Simulation summary

Formula & Symmetry & Case & Method & Remark & Result & lab value \\
\hline
LuNiSb(110) [F4̄3m] with a BaF₂(110) [Fm3̄m] overlayer & - & - & r²SCAN+rVV10 & - & work per unit area to separate the interface into two free surfaces 1.17 J/m²; d_min (film–substrate) 2.08 Å; interface dipole potential step ΔV -1.46 eV & - \\
PdNi₄Hf & F4̄3m & - & r2SCAN & - & d ln μ/d ln V of the magnetic moment μ 2.50; bulk modulus B 208 GPa & - \\
Ga₃La₂Eu & P4/mmm & - & PET-OMat-S (machine-learned potential) & - & average volume per atom 26.7 Å3/atom & - \\
Ni₃Ca₂ & Cmce & - & r2SCAN & - & bulk modulus B_0 76 GPa & - \\
Ir₃TiB₄ & P6₃/m & - & r2SCAN & - & ρλ product along the least favorable axis 26.4 ×10⁻¹⁶ Ω m² & - \\
GeSb₂Te₄(0001) [R3̄m]/TlInTe₂(100) [I4/mcm] junction & - & - & r²SCAN+rVV10 with HSE06 band edges & - & valence band offset ΔE_v (positive if lower in TlInTe₂) 0.89 eV & - \\
K₂CdCr₂O₈·2H₂O & P1̄ & at 300 K & r2SCAN & - & κ_L,a 1.4 W/(m·K); lattice contribution to the b-axis thermal conductivity 1.5 W/(m·K); κ_lat (c axis) 1.3 W/(m·K) & - \\
PtK₂C₂ & P3̄m1 & at 600 K & r2SCAN & - & grain-interior phonon thermal conductivity parallel to a at 100 nm grain size 0.84 W/(m·K); grain-interior phonon thermal conductivity parallel to b at 100 nm grain size 0.84 W/(m·K); κ_L ∥ c (within one 100 nm grain) 8.0 W/(m·K) & - \\
LaRh4Cu & P-6m2 & - & r2SCAN & - & L* 84; color coordinate a* 0.00; color parameter b* 3; CIELAB chroma C* 3 & - \\
Si(110) [Fd3̄m] with a K(110) [Im3̄m] overlayer & - & - & r²SCAN+rVV10 & this method failed a lab check: work of separation & work per unit area to separate the interface into two free surfaces 1.14 J/m² & - \\
Heusler InAg₂Li & Fm3̄m & - & r2SCAN & - & formation energy -0.22 eV per atom & - \\
Sn₂Ga₃PdCa₃ & P6̄2m & - & r2SCAN & - & 4d orbital population per Pd atom (occupied states) 9.4; centroid of the occupied Pd 4d PDOS (E_F = 0) -3.09 eV; 4s orbital population per Ga atom (occupied states) 1.2; centroid of the occupied Ga 4s PDOS (E_F = 0) -6.17 eV; 4p orbital population per Ga atom (occupied states) 2.4; centroid of the occupied Ga 4p PDOS (E_F = 0) -2.88 eV & - \\
EuTlS₂ & R3̄m & - & r²SCAN+rVV10 & - & Eu–S nearest-neighbor distance 2.82 Å; Tl–S nearest-neighbor distance 3.17 Å & - \\
ordered GeSe₀.₅S₀.₅ & P2₁/c & - & HSE06 & - & computed smallest valence-to-conduction band separation at the same k-point 0.86 eV; computed band gap with SOC 0.85 eV & GeSe0.5S0.5 (alloy, Pnma): smallest direct gap 1.38 eV (polarised absorption and photoreflectance), band gap 1.38 eV (polarised absorption and photoreflectance) \\
vacancy-ordered double perovskite PdCs₂I₆ & - & - & r²SCAN+SOC & The undoped crystal's own electrons and holes change the coefficient by 10 μV/K or more up to 10²⁰ per cm³ at 300 K, up to 10²⁰ at 600 K and up to 10²¹ at 900 K, and the second set's often at heavier doping and lower temperature too. Those values, of which some even have their sign reversed, hang on the gap, and on giving electrons and holes the same relaxation time. r2SCAN usually makes a gap too narrow. HSE06 gives these bands a gap of 0.40 eV & intrinsic Seebeck coefficient at room temperature with DOS scattering -150 μV K⁻¹; intrinsic Seebeck coefficient at 600 K with DOS scattering -125 μV K⁻¹; intrinsic Seebeck coefficient at 900 K with DOS scattering -103 μV K⁻¹ & - \\
K₂FrH₃ & P3̄m1 & (112̄0) surface plane, 4.1 Å film & PBEsol & - & E_vac − E_CBM 0.95 eV & - \\
silver tetrathioarsenate & I4̄2m & (100) surface plane, 5.6 Å film & HSE06 & - & surface energy 0.27 J/m² & - \\
C₃₂H₃₄N₂O₂S₂ & P1̄ & - & DD-PBE0 & - & computed band gap 2.05 eV & - \\
Bi₃LiO₈ & C2/m & - & r2SCAN & - & DOS near E_F (about ±0.4 eV) 0.105 states/eV per atom & - \\
La8O5N3 & R-3m & - & r2SCAN & - & La 5d PDOS at E_F (states/eV/La atom) 0.43; La 4f PDOS at E_F (states/eV/La atom) 0.088; O 2p PDOS at E_F (states/eV/O atom) 0.036; N 2p PDOS at E_F (states/eV/N atom) 0.040 & - \\
SnO₂(100) [P4₂/mnm]/AlInP₂(100) [P4̄m2] [zincblende (110)] junction, coincidence cell 2 & - & - & r²SCAN+rVV10 with HSE06 band edges & - & valence band offset ΔE_v (positive if lower in AlInP₂) -2.83 eV; conduction band offset ΔE_c (positive if lower in AlInP₂) -2.17 eV & - \\
Al₄Au₃Sr₂As & P4̄m2 & - & HSE06 & - & DOS near E_F (about ±0.4 eV) 0.372 states/eV per atom & - \\
Cd₂CsF₆ & P3̄1m & - & r2SCAN & - & DOS at the Fermi level 0.48 per eV per atom & - \\
Pd₂KO₃ & R3̄m & mobile holes (h⁺) & HSE06+SOC & - & 900 K Seebeck coefficient when doped to 1e+18 carriers per cubic centimeter 731 μV K⁻¹; 900 K Seebeck coefficient when doped to 1e+19 carriers per cubic centimeter 534 μV K⁻¹; 900 K Seebeck coefficient when doped to 1e+20 carriers per cubic centimeter 338 μV K⁻¹; 900 K Seebeck coefficient when doped to 1e+21 carriers per cubic centimeter 162 μV K⁻¹ & - \\
Bi₂Sn₂Mg & Cmc2₁ & - & PBEsol & - & lowest ω_opt(Γ) (< 0 if imaginary) 23.43 cm⁻¹ & - \\
CeBrCl3 & C2/m & - & r²SCAN+rVV10 & - & main component V_zz of the EFG tensor at Ce 10.3 ×10²¹ V/m²; η_Q(Ce) 0.22; main component V_zz of the EFG tensor at Br -11.5 ×10²¹ V/m²; η_Q(Br) 0.62; unsigned quadrupole coupling constant (QCC) of Br 85.6 MHz; Br NQR frequency ν_NQR (highest line) 45.5 MHz & - \\
BaAgSe₂O₆ & C2/c & - & r2SCAN & - & bulk modulus B_0 38 GPa & - \\
CuY₃GeS₇ & P6₃ & - & r²SCAN shifted to the HSE06 gap & - & direct absorption onset at α = 1 μm⁻¹ 3.12 eV; computed absorption edge offset above E_g 0.26 eV; direct absorption onset at α = 10 μm⁻¹ 3.56 eV; direct-transition absorption coefficient α(589 nm) 0.00 per μm; ideal PCE at 0.5 μm absorber thickness (direct transitions only) 3.3 % & - \\
Pt₂TaS₃Se₃ & P3m1 & -1.6% uniaxial strain along [1-100] & LDA & - & DOS near E_F (about ±0.2 eV) 0.253 states/eV per atom & - \\
InScMgTe₃ & Cmcm & - & HSE06 & - & computed smallest valence-to-conduction band separation at the same k-point 1.63 eV; computed band gap with SOC 1.19 eV; computed lowest direct energy gap with spin–orbit effects 1.53 eV & - \\
Fm-3m TaN(100) on C2/m In2Si2O7(110) & - & - & r²SCAN+rVV10 & this method failed a lab check: work of separation & work per unit area to separate the interface into two free surfaces 2.41 J/m² & - \\
PdAu3 & Pmm2 & neutral Au vacancy (site 1 of 3), 32-atom cell, Pd-rich & HSE06 & doubtful: it includes the strain energy of another functional's geometry & formation enthalpy 0.69 eV & - \\